Table 1. Electron affinity of some elements
Element	EA (eV)
manganese	unbound
scandium	0.18